1. FeMgAg₂F₇ weberite: r²SCAN+U hole effective mass along a 17 m_0, effective hole mass along the crystallographic c axis 18 m_0, m*h,b 42 m_0
2. In₂Mg₈Sb in C2/m, monoclinic: DFT (r2SCAN) antimony 5p occupation number per atom 4.6, band center ε_5p − EF of occupied Sb states -3.45 eV
3. Cu2MnGaS4 in I-42m: DFT (r2SCAN) d ln μ/d ln V of the magnetic moment μ 0.59, bulk modulus (K) 78.1 GPa
4. MnGeO₃ in Pbca, orthorhombic: PBE+D3 (remark: D3 may have made this false) volume 12.3 Å³/atom [experiment: volume = 12.07 Å³/atom (diffraction)]
5. Ag₂KSbS₃ in P1̄, triclinic: LAK a-axis length 6.971 Å, lattice parameter b 9.581 Å, lattice constant c 11.161 Å, angle between the b and c axes 91.55 °, beta 93.21 °, interaxial angle gamma 89.82 °
6. tetragonal LuLiF₄, evaluated at temperature T = 600 K: DFT (r2SCAN) phononic part of the thermal conductivity 2.7 W/m-K, isotopically pure lattice thermal conductivity 2.7 W/m-K, phonon thermal conductivity for a grain size of 100 nm 2.2 W/m-K, phonon thermal diffusivity 0.79 mm²/s, CV/V 3.45 MJ/(m³ K), heat-capacity-weighted anharmonic linewidth-to-frequency ratio in percent 5.5
7. CoSbS in P2₁3, cubic: DFT (r2SCAN) electron Fröhlich parameter αe 0.429, electron polaron binding energy 14 meV, conduction-band polaron mass 3.8 m_0, hole Fröhlich coupling constant 0.168, polaron binding energy Ep (holes) 5.4 meV, polaron effective mass mp* (holes) 0.56 m_0
8. WTeCl₉ in P1̄, triclinic: r²SCAN+U+rVV10 Pugh's ratio B/G 1.93, vl 2.54 km/s, shear-wave speed cs 1.41 km/s, average acoustic velocity 1.57 km/s, characteristic Debye temperature Θ 156 K, minimum lattice thermal conductivity κ_min 0.33 W/m-K